Th₃Pt₃Sb₄ (R3m)
functional: HSE06
theoretical energy band gap: 0.47 eV

w-BN (P63mc)
functional: HSE06@PBE
theoretical energy band gap: 6.58 eV
measured: BN (hexagonal, P63/mmc): band gap = 5.8 eV (298 K)

ordered Hf₀.₅Zr₀.₅As₂ (Pmn2₁), (100) plane strained biaxially by -3%
functional: revPBE
theoretical energy band gap: 0.00 eV

Sr₂GeSe₄ (Ama2)
functional: an optimally tuned hybrid with spin-orbit coupling
theoretical energy band gap: 3.23 eV
measured: band gap = 2.0 eV (optical)

Li₂CuTaO₄ (P2/c)
functional: HSE06
theoretical energy band gap: 3.45 eV

GaBAs₂ (P-4m2), (001) plane strained biaxially by -2.4%
functional: LDA
theoretical energy band gap: 0.00 eV

InGa₅N₆ (Cm), (001) plane strained biaxially by -2%
functional: HSE06@PBE
theoretical energy band gap: 2.31 eV

LuAuGe (P6₃mc)
functional: WC
theoretical energy band gap: 0.00 eV

CrMnO4 (Cmmm), -1.5% uniaxial strain along [100]
functional: PBE
theoretical energy band gap: 0.00 eV

zinc-blende ZnTe
functional: PBE0
theoretical energy band gap: 2.70 eV
measured: band gap = 2.3 eV (zincblende)

NaLiMnO₃ (C2/m)
functional: r2SCAN
theoretical energy band gap: 2.71 eV

SrHgCdF₆ (P3m1)
functional: r2SCAN
theoretical energy band gap: 2.95 eV

SrCa₂Ga₆ (P6/mmm)
functional: r2SCAN
theoretical energy band gap: 0.00 eV

bismuth disulfide (BiS₂) (C2/m)
functional: r2SCAN+rVV10
theoretical energy band gap: 1.30 eV
measured: optical gap = 1.1 eV (at an unstated temperature, by UV-Vis-NIR spectroscopy)

Ge(SeO₃)₂ (P2₁/c)
functional: r2SCAN
theoretical energy band gap: 4.74 eV
measured: band gap = 5.27 eV (powder, optical diffuse reflectance)

In2SbAs (Pmc21)
functional: HSE06+D3
theoretical energy band gap: 0.41 eV
measured: InAs0.50Sb0.50 (alloy, zinc blende, F-43m): band gap = 0.11 eV (film, 5 K, magneto-infrared transmission)

Li₂AgAsSe₄ (I-4)
functional: HSE06
theoretical energy band gap: 1.89 eV

matlockite-type bismuth oxybromide
functional: HSE06
theoretical energy band gap: 3.08 eV
measured: band gap = 2.75 eV (indirect)

NaCl-type strontium selenide, under uniaxial strain of -0.8% in the [110] direction
functional: revPBE
theoretical energy band gap: 2.35 eV
measured: unstrained SrSe (NaCl type, Fm-3m): band gap = 3.81 eV (single crystal, 2 K, indirect, X conduction band to Gamma valence band)

arsenic (As) (Cmce), pressure: 0.5 GPa
functional: PBE+D3(BJ)
theoretical energy band gap: 0.00 eV
measured: As (black arsenic, Cmce) at ambient pressure: band gap = 0.3 eV (direct, bulk)

ordered Cs₀.₅Rb₀.₅SnI₃ (Imm2)
functional: HSEsol
theoretical energy band gap: 1.09 eV
measured: Cs0.5Rb0.5SnI3 (alloy, Pnma): band gap = 1.5 eV (film, photoluminescence peak)

YTh₂HO₅ (P3m1)
functional: PBE
theoretical energy band gap: 3.85 eV

cubic copper(I) telluride
functional: HSE06
theoretical energy band gap: 0.82 eV
measured: Cu2Te (hexagonal): band gap = 1.1 eV (300 K, direct, uncertain)

K₂Ti₄F₁₃ (Fmmm)
functional: r2SCAN+U
theoretical energy band gap: 0.00 eV